{"compound": "Li₈Pr₇Ge₁₀", "space_group": "Cmmm, No. 65", "method": "r²SCAN", "mean imaginary dielectric constant ε₂ due to interband transitions at wavelengths of 800 to 2500 nm": 20}
{"compound": "Na₂In₂IrO₆", "space_group": "C2/m, No. 12", "method": "r²SCAN", "enthalpy of formation [eV atom⁻¹]": -1.6}
{"compound": "Na₃AlP₂", "space_group": "Ibam, No. 72", "system": "holes", "method": "HSE06 with spin–orbit coupling", "thermopower at 600 K for a doping level of 1e+18 cm⁻³ [uV/K]": 751, "thermopower at 600 K for a doping level of 1e+19 cm⁻³ [uV/K]": 553, "thermopower at 600 K for a doping level of 1e+20 cm⁻³ [uV/K]": 355, "thermopower at 600 K for a doping level of 1e+21 cm⁻³ [uV/K]": 163}
{"compound": "RhSbO₄", "space_group": "I4₁md, No. 109", "method": "r2SCANh", "calculated minimum direct band gap [eV]": 1.97, "crystal density [g/cm^3]": 7.24, "decomposition energy (negative if stable) [meV/atom]": -75}
{"compound": "MgVO(AsO4)", "space_group": "P212121", "method": "r²SCAN", "net magnetic moment μ [μB/atom]": 0.0}
{"compound": "LiFe₂Si", "space_group": "Fm3̄m, No. 225", "method": "r²SCAN", "remark": "doubtful; without LO-TO splitting", "highest Γ-point phonon frequency [cm^-1]": 465}
{"compound": "calcite-type scandium orthoborate", "method": "WC", "remark": "doubtful: it includes the strain energy of another functional's geometry", "enthalpy of formation [eV atom⁻¹]": -3.1}
{"compound": "VMnCo₂", "space_group": "P4/mmm, No. 123", "method": "r2SCAN with spin–orbit coupling", "V orbital moment for magnetization along the c axis [μB]": -0.024, "Co orbital moment for magnetization along the c axis [μB]": 0.067, "orbital magnetic moment of vanadium with spins along the a axis [μB]": -0.025, "orbital magnetic moment of cobalt with spins along the a axis [μB]": 0.060}
{"compound": "Fe₅Co₂", "space_group": "C2/m, No. 12", "method": "r²SCAN", "N(EF) [per eV per atom]": 0.39}
{"compound": "SnV₂(PO₄)₃", "space_group": "C2, No. 5", "method": "r2SCAN+U", "EFG tensor eigenvalue Vzz for Sn [×10²¹ V/m²]": -20.9, "asymmetry parameter of the electric field gradient at Sn": 0.05}
{"compound": "NaPdPS₄", "space_group": "I4/mcm, No. 140", "method": "LDA", "remark": "doubtful: it includes the strain energy of another functional's geometry", "enthalpy of formation [eV atom⁻¹]": -0.6}
{"compound": "Cu2NiF8", "space_group": "P21/c", "method": "r2SCAN+U", "E_hull [meV/atom]": 92, "crystal density [g/cm^3]": 4.37}
{"compound": "LiGeVTe₃", "space_group": "P2₁/m, No. 11", "method": "r2SCAN+rVV10", "average partial charge on lithium by Bader partitioning [e]": 0.89, "average partial charge on germanium by Bader partitioning [e]": 0.37, "average partial charge on vanadium by Bader partitioning [e]": 1.16, "average partial charge on tellurium by Bader partitioning [e]": -0.81}
{"compound": "TmCuS₂", "space_group": "Pnma, No. 62", "method": "r²SCAN", "Kurtz–Perry effective second-harmonic generation coefficient dKP [pm/V]": 0.00, "maximum SHG coefficient d for parallel pump and harmonic polarizations [pm/V]": 0.00}
{"compound": "Mn3Ru13", "space_group": "Amm2", "system": "(211) surface", "method": "r²SCAN", "surface energy [J m-2]": 2.7}
{"compound": "Ba₂CaGeTe₄", "space_group": "P2/m, No. 10", "method": "r²SCAN", "lowest Γ-point phonon frequency excluding acoustic modes (imaginary reported as negative) [cm^-1]": -61.64, "⟨ε∞⟩": 7.961, "static refractive index n(0) averaged over directions": 2.821}
{"compound": "Bi5FeTi3O15", "space_group": "P21", "method": "r2SCAN+U", "abs(m_spin) on Fe (SOC) [μB]": 3.93}
{"compound": "LaMg₄Ga₂", "space_group": "Cmmm, No. 65", "method": "r²SCAN", "unscreened Drude plasma frequency ħω_p [eV]": 4.82, "smallest principal value of unscreened ħω_p [eV]": 4.68, "lowest-energy plasmon [eV]": 12.37, "plasmonic quality factor −ε1/ε2 at 633 nm": 0.27, "solar absorptance at zero transmittance [%]": 35, "visible light transmission (VLT) through a 10 nm film [%]": 19}
{"compound": "C₁₇H₁₅BrO", "space_group": "P1̄, No. 2", "method": "r2SCAN+rVV10", "enthalpy of formation [eV atom⁻¹]": -0.1}
{"compound": "Ti₂WNi(111) surface", "space_group": "Fm3̄m, No. 225", "system": "spin polarization neglected", "method": "r²SCAN", "work function φ [eV]": 3.9}
{"compound": "iron difluoride (FeF₂)", "space_group": "Pbcn, No. 60", "measured": "FeF2 (P42/mnm): highest magnon energy 9.79 meV (by inelastic neutron scattering); FeF2 (phase not stated): Curie-Weiss temperature -117 K (body-centred tetragonal magnetic ion lattice); FeF2 (rutile, P42/mnm): Néel temperature 78.4 K", "method": "r2SCAN+U", "Néel point [K]": 54, "magnetic ordering temperature in the mean-field approximation [K]": 71, "θCW [K]": -61, "magnon bandwidth [meV]": 10, "spin-wave velocity along the fastest direction [km/s]": 3.0, "lowest magnon propagation speed [km/s]": 2.4}
{"compound": "LaRhGe₃", "space_group": "I4mm, No. 107", "method": "r²SCAN", "a-axis resistivity at 300 K [μΩ cm]": 26, "resistivity parallel to c at 300 K [μΩ cm]": 23}
{"compound": "O as an interstitial at the interface of PtSi(110) on Si0.5Ge0.5(111)", "system": "1.25×10¹⁴ per cm²", "method": "HSE06", "remark": "another sort of site lies lower; an idealized interface; the same calculation in r2SCAN failed its lab check", "interface segregation energy with respect to a bulk-like site in Si₀.₅Ge₀.₅ [eV]": -0.99, "interface segregation energy with respect to a bulk-like site in PtSi [eV]": -3.34, "site-energy difference ΔE (PtSi interior − Si₀.₅Ge₀.₅ interior) [eV]": 2.35}
{"compound": "YRhAl", "space_group": "Pnma", "method": "r²SCAN", "ħω_max [meV]": 37}
{"compound": "MgGaSn", "space_group": "P1̄, No. 2", "method": "r²SCAN", "average partial charge on magnesium by Bader partitioning [e]": 1.53, "average partial charge on gallium by Bader partitioning [e]": -0.90, "average partial charge on tin by Bader partitioning [e]": -0.63}
{"compound": "ordered Sn₀.₂Si₀.₈C", "space_group": "I4̄m2, No. 119", "method": "r²SCAN", "unit-cell parameter a [Å]": 3.169, "lattice constant c [Å]": 22.58, "crystal density [g/cm^3]": 4.262, "mean nearest-neighbour (NN) spacing [Å]": 1.923}
{"compound": "ordered BeTe₀.₇₅Se₀.₂₅", "space_group": "P4̄m2, No. 115", "method": "GW (G0W0@r2SCAN)", "calculated minimum direct band gap [eV]": 3.24, "renormalisation factor Z at the valence-band maximum": 0.80, "CBM quasiparticle weight Z": 0.82, "calculated band gap in the presence of spin-orbit coupling [eV]": 2.97, "calculated direct band gap with SOC [eV]": 2.97}
{"compound": "ZrCuAl(112̄0) surface", "space_group": "P6̄m2, No. 187", "system": "4.2-Å-thick slab", "method": "r2SCAN+SOC", "surface energy [J m-2]": 1.9}
{"compound": "TiHf₂S₆", "space_group": "P3̄1m, No. 162", "method": "rev-vdW-DF2", "enthalpy of formation [eV atom⁻¹]": -1.6}
{"compound": "Na2S2O7", "space_group": "P-1", "system": "at 300 K", "method": "r²SCAN", "cubic-to-harmonic force ratio in percent at classical thermal displacements": 14}
{"compound": "SrTh(BO₃)₂(110) surface", "space_group": "Pmc2₁, No. 26", "system": "against: GaN", "method": "r²SCAN", "remark": "about 1.0 eV more on a face of like energy", "surface ionization potential (semilocal DFT) [eV]": 5.14, "surface electron affinity χ from a semilocal functional [eV]": -0.15}
{"compound": "ordered PdIn₀.₇₅Al₀.₂₅", "space_group": "R3, No. 146", "method": "r²SCAN", "avg. Bader vol. (Pd) [Å^3]": 19.6, "avg. Bader vol. (In) [Å^3]": 16.5, "avg. Bader vol. (Al) [Å^3]": 8.8}